We ran r2SCAN+rVV10 on a-Si0.53Ba0.31B0.16OxNy (N/(N+O) = 0.38) (remark: a learned potential made the glass) and found that its longitudinal sound velocity is 4.75 km s⁻¹ and its transverse sound velocity v_t is 2.58 km s⁻¹. When PbTaSe2 (P-6m2) is calculated with r2SCAN+D3, the longitudinal sound velocity is 3.26 km s⁻¹, the v_T is 1.57 km s⁻¹ and the θ_D is 158 K. Experimentally, it has a Debye temperature of 144 K (single crystal, calorimetric, low-temperature heat capacity). When a-B2O3-SiO2 (35.1 mol% B2O3, balance SiO2) is calculated with r2SCAN+rVV10 (remark: a learned potential made the glass), the longitudinal sound velocity is 4.85 km s⁻¹ and the transverse sound velocity v_t is 2.87 km s⁻¹.